Calculated properties

Q: What does DFT (r2SCAN) give for Cs2Zr(AsO4)2 (#147)?
A: The in-plane electron effective mass m*ab is 0.64 m0 and the electron m* (∥ c) is 1.2 m0.

Q: What does rev-vdW-DF2 give for SnSe2 (P-4m2)?
A: The volume is 30.3 A^3/atom.
Experimentally, SnSe2 (P-3m1) has a volume of 25.64 Å³/atom (diffraction).

Q: What does DFT (r2SCAN) give for Cu4Se3 (#227)?
A: The position of the reflectivity dip is 660 nm and the reflectance at the dip is 3 %.

Q: What does r2SCAN+rVV10 give for ordered Hg0.5Cd0.5Te (#160)?
A: The thermal pressure coefficient along the a axis at room temperature is 0.52 MPa/K, the b-axis thermal pressure coefficient at room temperature is 0.52 MPa/K and the thermal pressure coefficient along the c axis at room temperature is 0.53 MPa/K.

Task: estimate the DFT (r2SCAN) result for La2PtCuSi4 (#38).
Answer: unscreened Drude plasma energy 3.38 eV, minimum unscreened ħω_p over polarizations 3.13 eV, lowest bulk plasmon energy 15.38 eV, −ε1/ε2 at 633 nm 0.01, solar-weighted absorptance of an optically thick sample 44 % and daylight transmission at 10 nm thickness 26 %

Task: estimate the r2SCAN+rVV10 result for C16H10O6 (P21/c).
Answer: E(VB) − E(VB−1) 0.00 eV

Q: What does DFT (r2SCAN) give for Li8Bi2PdO10 (#12)?
A: The CBM effective mass is 0.99 m0.

Task: estimate the DFT (r2SCAN) result for LaZrN2 (R-3m) (+1.5% biaxial strain in the (0001) plane).
Answer: strain perpendicular to the (0001) plane -1.074 %

Task: estimate the DFT (r2SCAN) result for AgPtAsO6 (#163).
Answer: silver electric field gradient (Vzz) 0.88 ×10²¹ V/m², silver electric field gradient (EFG) asymmetry parameter 0.00, arsenic electric field gradient (Vzz) 3.29 ×10²¹ V/m², arsenic electric field gradient (EFG) asymmetry parameter 0.00, magnitude of the As quadrupole coupling constant 24.8 MHz and highest nuclear quadrupole resonance frequency of arsenic 12.4 MHz

Task: estimate the r2SCAN+rVV10 result for orthorhombic rhenium(VI) fluoride.
Answer: local magnetic moment on Re 0.43 μ_B

Q: What does r2SCAN+rVV10 give for Li19Ga8C48 (#164)?
A: The volume is 10.2 A^3/atom.

Q: What does DFT (r2SCAN) give for Y5Ru2In (#140)?
A: The K0 is 60 GPa.

Task: estimate the r2SCAN+D3(BJ) result for RaSrPd2O6 (#156).
Answer: formation energy -1.61 eV per atom

Task: estimate the DFT (r2SCAN) result for CaAu2Bi (#38).
Answer: mean atoms-in-molecules (AIM) charge on Ca 1.45 e, mean atoms-in-molecules (AIM) charge on Au -0.87 e and mean atoms-in-molecules (AIM) charge on Bi 0.28 e

Task: estimate the r2SCAN+rVV10 result for Ti2Ni2In (P42/mnm).
Answer: mass density 7.47 g/cm^3, energy above the lowest-energy combination of other phases -69 meV/atom, cohesive energy (E_coh) 4.89 eV per atom and electronic DOS g(EF) 0.63 per eV per atom

Q: What does r2SCAN+rVV10 give for Ba6In2OF (#225)?
A: The DOS(EF) is 0.89 per eV per atom.

Q: What does WC give for Au4CoSn2S7 (#5) (remark: not the ground state)?
A: The largest local magnetic moment (spin contribution) is 2.222 μ_B.

Task: estimate the hybrid DFT (HSE06) result for a H substitutional on O in glassy Al25Hf12.5O62.5 (mean of the individual site values, EF at the valence band top, Δμ = 0 relative to the H2 and O2 molecules) (remark: this method failed its lab check; a learned potential made the glass).
Answer: E_form for charge state +1 1.18 eV

Q: What does r2SCAN+rVV10 give for ErAs(100) (Fm-3m) on BaTe(100) (Fm-3m) (remark: this method failed a lab check: work of separation)?
A: The interface separation energy is 0.497 J m⁻².

Task: estimate the SevenNet-l3i5+D3(BJ) (machine-learned potential) result for C3H5AuFN (#11).
Answer: volume 10.2 A^3/atom

Task: estimate the DFT (r2SCAN) result for Th2Ni17-type Yb2Co17.
Answer: volume 12.4 A^3/atom

Task: estimate the DFT (r2SCAN) result for GaInAsN (#156).
Answer: lowest optical-branch frequency at the BZ center (negative for an imaginary mode) 28.04 cm-1

Task: estimate the DFT (r2SCAN) result for CrMoO4 (Cmm2).
Answer: magnetization M 0.00 μB per atom

Task: estimate the r2SCAN+rVV10 result for Ba3Bi2F (#63).
Answer: calculated band gap 0.00 eV